Values from experiment

- SnPd3 (Pm-3m, 4 atoms per cell, polycrystal, powder XRD): conventional cell volume (measured) 62.76 Å³
- B2Au (P6/mmm, Z = 1, diffraction): conventional cell volume (measured) 30.06 Å³
- CoSb2O6 (trirutile, P42/mnm, Z = 2): conventional cell volume (measured) 200.6 Å³
- NdMn2O5 (Pbam, Z = 4, 293 K, diffraction): conventional cell volume (measured) 364.7 Å³
- Au2Na (Cu2Mg type (C15), Fd-3m, 24 atoms per cell): conventional cell volume (measured) 476.4 Å³
- Ti3Hg (γ, Cr3Si type, Pm-3n, 8 atoms per cell): conventional cell volume (measured) 139.7 Å³
- NaW6NCl18 (P63/m, 52 atoms per cell, diffraction): conventional cell volume (measured) 1206 Å³
- Sr3Sn13Rh4 (Pm-3n, 40 atoms per cell, diffraction): conventional cell volume (measured) 941.5 Å³